DFT results

V2AlC MAX phase (P63/mmc) by LDA => volume 11 Å^3/atom
Sr2SiO3Br2 (I4/m) by r2SCAN => volume 20 Å^3/atom
Li8I7Cl (Fm-3m) by SevenNet-0 (machine-learned potential) => volume 26 Å^3/atom
AlMgKP₂ (C2/m) by LAK => volume 24 Å^3/atom
fcc lanthanum by PBEsol => volume 34 Å^3/atom [expt.: volume = 37.03 Å³/atom (diffraction)]
Ir (iridium), at 7.5 GPa by PBE => volume 14 Å^3/atom [expt.: Ir (Fm-3m) at ambient pressure: volume = 14.15 Å³/atom (diffraction)]
CsBO₄H₄ (P4/n), no spin by r2SCAN => volume 11 Å^3/atom
InCdLiO₃ (Imm2) by r2SCAN => volume 12 Å^3/atom
CdTe (cadmium telluride) by PBEsol => volume 34 Å^3/atom [expt.: volume = 34.01 Å³/atom (diffraction)]
Ag₂SmGe₂ (I4/mmm) by r2SCAN => volume 20 Å^3/atom
BiLiO₂ (C2/c) by r2SCAN => volume 15 Å^3/atom [expt.: BiLiO2 (Ibam): volume = 14.51 Å³/atom (diffraction)]
TaLi₃S₄ (I4̄2m) by r2SCAN+rVV10 => volume 21 Å^3/atom
Ga₆Zr₂H (Amm2) by r2SCAN => volume 16 Å^3/atom
Ag₂CaSrI₆ (R3̄) by r2SCAN => volume 41 Å^3/atom
AgRbCs₃I₃ (R3̄m) by r2SCAN+rVV10 => volume 45 Å^3/atom
CuAlSSe (R3m), -0.75% biaxial strain in the (11-20) plane by PET-MAD-S 1.6 (machine-learned potential) => volume 20 Å^3/atom
zinc-blende SiGe (F-43m), at 2 GPa by PBEsol => volume 21 Å^3/atom
SrYMn2O6 (P21/m) by r2SCAN => volume 11 Å^3/atom
orthorhombic barium bromide (Pnma) by rev-vdW-DF2 => volume 34 Å^3/atom [expt.: volume = 33.90 Å³/atom (diffraction)]
In₄TiLi (Pmmm) by r2SCAN => volume 22 Å^3/atom
wurtzite silver(I) bromide by optB88-vdW => volume 31 Å^3/atom [expt.: AgBr (Fm-3m): volume = 24.07 Å³/atom (diffraction)]
ordered Si₀.₅Ge₀.₂₅Sn₀.₂₅ (P4̄m2), -2% biaxial strain in the (001) plane by PBEsol => volume 23 Å^3/atom
AlBe₄C₂N (P3m1) by r2SCAN => volume 8 Å^3/atom
InAl2P3 (I-4m2) by SCAN => volume 22 Å^3/atom